gray selenium (Se) by DFT-LDA -> conduction-band effective mass 0.08 m_0
Cu with 0.072% Ta, 120 nm grains and Σ5(100) twist boundaries by PBE activation and segregation energies in a Korhonen-type stress, solute and void model -> log10 lifetime (h) 4.36
VCrGaC in P63mc by r²SCAN -> ΔH_f -0.33 eV atom⁻¹
ZrGaZnN3 in R3m by r²SCAN -> crystallographic density D_x 6.19 g/cm³, energy relative to the most stable decomposition products 15 meV/atom, atomization energy per atom 5.01 eV atom⁻¹
BaSrMo2O6 in P4/mmm by GGA-PBEsol -> crystallographic density D_x 6.76 g/cm³, density of states at the Fermi energy 0.36 per eV per atom
InTiTaO6 in P21/c by HSE -> computed direct gap E_g^dir 5.13 eV, crystallographic density D_x 7.09 g/cm³, energy relative to the most stable decomposition products 17 meV/atom
CsSrInSe3 in Cmcm by r2SCAN+rVV10 -> magnetization M 0.00 μB/atom
Al2RhTi in P4/mmm, constrained to the TiAgAl2 lattice by r²SCAN -> (ρλ)_ab 9.522 10⁻¹⁶ Ω m², ρλ product along [001] 16.46 10⁻¹⁶ Ω m²
HgCd3S2Se2 in Pmm2, under biaxial strain of +1.5% in the (100) plane, other dimensions fixed by B3LYP -> computed min. direct gap 1.411 eV
UPdBa2O6 in Fm-3m by r2SCAN+U -> largest local moment 1.20 μB, magnetic polarization J 0.00 T, energetic preference for ferromagnetism over the lowest-lying alternative ordering -1 meV per magnetic atom
V2LaNaO6 in P4mm by r2SCAN+U -> ΔH_f -2.83 eV atom⁻¹
delafossite CuInO2 by PET-OMAD-S (machine-learned potential) (remark: without LO-TO splitting) -> highest optical phonon frequency at Γ 651 cm⁻¹; vs experiment: highest zone-centre phonon = 678 cm⁻¹ (3-layer polytype, powder, Raman)
AlScAc2O6 in Fm-3m by r2SCAN, of the electrons alone, at long wavelengths -> birefringence Δn 0.000, refractive index (RI) 2.110
mercuric telluride in F-43m, at 2 gigapascals by optB88-vdW -> V/N 33.9 A^3/atom; vs experiment: HgTe (F-43m) at ambient pressure: volume = 33.85 Å³/atom (diffraction)
CsCl-type AgSc, [001] axis strained uniaxially by +3% by PET-OMAD-S (machine-learned potential) -> lowest optical phonon frequency at Γ (imaginary shown as negative) 167.9 cm⁻¹
TiNa2N2 in Ibam by r²SCAN -> V/N 14.6 A^3/atom